Computed values

Within r2SCAN+U, Na2MnF5 [P21/c] is found to have a C44 of 15.1 GPa, a C55 of 12.3 GPa, a C66 of 9.8 GPa, a C15 of -1.2 GPa, a C25 of -5.3 GPa and a C35 of -2.1 GPa. Within LDA, monoclinic NbIr [P2_1/m] is found to have a volume of 15.5 Å³ per atom. In the lab, NbIr (P4/mmm) shows a volume of 15.65 Å³/atom (diffraction). Within r²SCAN, rhombohedral molybdenum(VI) oxide [R3c] is found to have a G of 25.5 GPa and an E of 61.2 GPa. Within r²SCAN, hexagonal Ba3Al5 [P6_3/mmc] (remark: without LO-TO splitting) is found to have a highest-frequency Γ mode without LO–TO splitting of 309 cm-1. Within PBE0, SnSi7 [P-4m2] (-1.2% biaxial strain in the (001) plane) is found to have a theoretical smallest direct gap of 1.690 eV. 2H-WS2 [P63/mmc] was studied in GFN1-xTB (tight binding) (remark: doubtful: it relaxed to a cell whose proportions differ from the given one's by over 8%; without LO-TO splitting), where its highest-frequency Γ mode without LO–TO splitting equals 450 cm-1. As measured, it has a highest zone-centre phonon of 438.3 cm⁻¹ (powder, 300 K, infrared reflectance). Sb-121 Moessbauer spectrometry of monoclinic Na3Mn2SbO6 [C2/m] was studied in r²SCAN, where its chemical isomer shift of antimony with respect to InSb equals 7.36 mm/s, its e²qQ for Sb equals 0.69 mm/s, its V_zz(Sb) equals -1.58 ×10²¹ V/m² and its (V_xx − V_yy)/V_zz at the Sb site equals 0.96. Sr2NiSn3 [Fmmm] was studied in r²SCAN, where its average Bader volume of Sr equals 21.3 Å^3, its average Bader volume of Ni equals 23.3 Å^3 and its average Bader volume of Sn equals 36.6 Å^3.